The (100) surface of Ni3Cu4 in C2/m (12.3 Å film) was studied in BEEF-vdW, where its density of states within about 0.2 eV of the Fermi energy equals 0.873 states/eV per atom.
Within r2SCAN, tetragonal PdAg6Au in P4/mmm, #123 is found to have a K_0 of 118 GPa.
A F-for-S substitution (F_S) in sinnerite (Cu6As4S9) (site 1a at 0.25 0.49 1.01) was studied in r2SCAN with HSE06 band edges (remark: further charges may be stable), where its unpaired-electron count n_unp at a net charge of 0 equals 1 and its unpaired-electron count n_unp at a net charge of -1 equals 0.00.
Within HSE06, tetragonal RhPtNi2Ge2 in P4mm, #99 (remark: doubtful: it includes the strain energy of another functional's geometry) is found to have a ΔH_f of -0.54 eV atom⁻¹.
Within r2SCAN, trigonal barium calcium niobate in P-3m1, #164 is found to have a ΔH_f of -3.25 eV atom⁻¹.
Within r2SCAN+rVV10 shifted to the HSE06 gap, monoclinic RbTlO in C2/m, #12 is found to have a calculated absorption onset energy minus bandgap of 0.66 eV, a threshold energy for direct absorption of 10 per micrometer of 3.30 eV, an α at 589 nm (direct transitions only) of 0.00 per μm and an ideal solar cell efficiency η (thickness L = 0.5 μm, direct absorption) of 7.1 %.
Within r2SCAN, triclinic Sr7CuRu8F48 in P1, #1 (remark: the magnetic order is undecided) is found to have a total magnetic moment per atom of 0.08 Bohr magnetons per atom.
Within r2SCAN, LaIrO3 in Pnma (at 600 K) is found to have a frequency below which phonons contribute 50% of κ_L in 100 nm grains of 73 cm-1 and a frequency below which phonons contribute 90% of κ_L in 100 nm grains of 193 cm-1.
The (0001) surface of AlB2-type yttrium diboride (terminated by half a layer of Y, with 2 B beneath) was studied in r2SCAN, where its surface energy equals 2.81 J m⁻².
CuFeAlO4 in P21 was studied in r2SCAN+U, where its total magnetic moment per atom equals 0.00 Bohr magnetons per atom.
Ta3V7FeAl in P3m1 was studied in AM05, where its density of states within about 0.4 eV of the Fermi energy equals 1.018 states/eV per atom.
Within r2SCAN, orthorhombic Ti2CrCN2 in Fmm2, #42 (at 4 GPa) is found to have a distance from Ti to its farthest first-shell neighbor of 2.169 Å and a volumetric strain of -1.368 %.
Within HSE06, TlAgBiCl6 in C2 is found to have a calculated band gap of 0.86 eV.
Within HSE06+D3, monoclinic AsTeSe in P2_1/c, #14 is found to have a ΔH_f of -0.02 eV atom⁻¹.
monoclinic Cd2As3At in C2/c, #15 was studied in r2SCAN+rVV10, where its E_above_hull equals 0.0 meV atom⁻¹, its crystallographic density D_x equals 6.75 g/cm^3 and its spin-orbit-corrected formation energy per atom equals -0.216 eV atom⁻¹.
Within r2SCANh, LiMg5Nb5O17(SO4) in Cc is found to have an atomic volume of 13.1 Å3/atom.
hexagonal SrPd3Be2 in P6/mmm, #191 was studied in r2SCAN, where its interband contribution to ε_2 at 3 eV equals 7.0 and its interband contribution to ε_2 at 5 eV equals 4.3.
cubic CrIr3 in Pm-3m, #221 was studied in r2SCAN, where its lowest zone-center optical phonon frequency (negative if imaginary) equals 127.8 cm-1.
monoclinic Zr6Al2GaC3 in C2/m, #12 (-1% biaxial strain in the (001) plane) was studied in PBEsol, where its density of states within about 0.4 eV of the Fermi energy equals 0.427 states/eV per atom, its total energy per atom referenced to zero strain equals 3.112 meV atom⁻¹ and its average in-plane stress (σ_xx + σ_yy)/2 (tensile > 0) equals -3.010 GPa.
C2HAgN4O2 in P21/c was studied in r2SCAN+rVV10, where its average volume of silver atoms by Bader partitioning equals 20.2 Å^3, its average volume of carbon atoms by Bader partitioning equals 6.2 Å^3, its average volume of oxygen atoms by Bader partitioning equals 14.6 Å^3, its average volume of nitrogen atoms by Bader partitioning equals 10.5 Å^3 and its average volume of hydrogen atoms by Bader partitioning equals 4.5 Å^3.
orthorhombic ordered Ga0.25Al0.75Sb in Pmn2_1, #31 was studied in HSE06+D3, where its calculated direct band gap equals 1.46 eV, its calculated band gap with SOC equals 1.11 eV, its crystallographic density D_x equals 4.72 g/cm^3 and its energy above the convex hull of competing phases equals 13 meV atom⁻¹.
Within r2SCAN, for the best-conducting or the mean polarisation, monoclinic TaNb5C6 in C2/m, #12 (remark: above a zero of ε1 at 2.36 eV that is too damped to count) is found to have a lowest plasmon energy (best-conducting or mean polarization) of 18.01 eV.
Within r2SCAN+U shifted to the HSE06 gap, triclinic ZnVSF5 in P-1, #2 is found to have a threshold energy for direct absorption of 10 per micrometer of 1.76 eV and an ideal solar cell efficiency η (thickness L = 0.5 μm, direct absorption) of 19.1 %.
Within PBEsol+U, monoclinic Cs2Mg2SnTe4 in C2/m, #12 is found to have an atomic volume of 36.9 Å3/atom.
monoclinic C2H5N9O in P2_1/c, #14 was studied in r2SCAN+rVV10, where its N 2p orbital occupancy per atom equals 3.2 and its nitrogen 2p band centre (filled states only, valence band top at zero) equals -4.70 eV.
Sc2SbO2 in I4/mmm was studied in r2SCAN, where its atomic volume equals 16.5 Å3/atom.
When KNbO3 (P4mm) is measured, the volume is 12.98 Å³/atom (diffraction). rhombohedral potassium niobate was studied in LDA, where its atomic volume equals 12.4 Å3/atom.
tetragonal BeCd4S5 in I-4, #82 was studied in PBEsol, where its lowest zone-center optical phonon frequency (negative if imaginary) equals 62.30 cm-1, its orientationally averaged electronic relative permittivity ε_r,∞ equals 6.212, its directionally averaged long-wavelength refractive index equals 2.492 and its optical birefringence (extraordinary minus ordinary) equals 0.008.
Within HSE06, a Cr-for-Si substitution (Cr_Si) in non-crystalline Na22.22O55.56Si22.22 (remark: this method missed its lab check; a learned potential made the glass; HSE06 spreads holes too much in silica; only 3 of 6 sites gave a value) is found to have a SD of vertical charge transition level from E_VBM across defect sites (q: 0 → +1) of 0.29 eV.
Within r2SCAN+rVV10, tetragonal CoCrS2 in P-4m2, #115 (at 300 K) (remark: metallic, and in good metals electrons carry most of the heat; the lattice part leaves out scattering by electrons, so may be too high) is found to have a lattice thermal conductivity κ_L in the a direction of 34 W/mK, a b-direction phonon thermal conductivity k_ph of 34 W/mK and a κ_L,c of 3.1 W/mK.
Ta4ZnAlC2 in P-6m2 was studied in r2SCAN, where its plasma energy ħω_p equals 3.79 eV, its root mean square (RMS) electron velocity on the Fermi surface equals 4.67 ×10⁵ m/s, its ρλ equals 17.3 ×10⁻¹⁶ Ω m², its ħω_p,min equals 2.76 eV, its largest intraband plasma frequency equals 4.21 eV and its ρ_0λ along the best axis equals 14.5 ×10⁻¹⁶ Ω m².
orthorhombic arsenic(V) oxide was studied in r2SCAN, where its total (electronic + ionic) dielectric constant equals 8.9.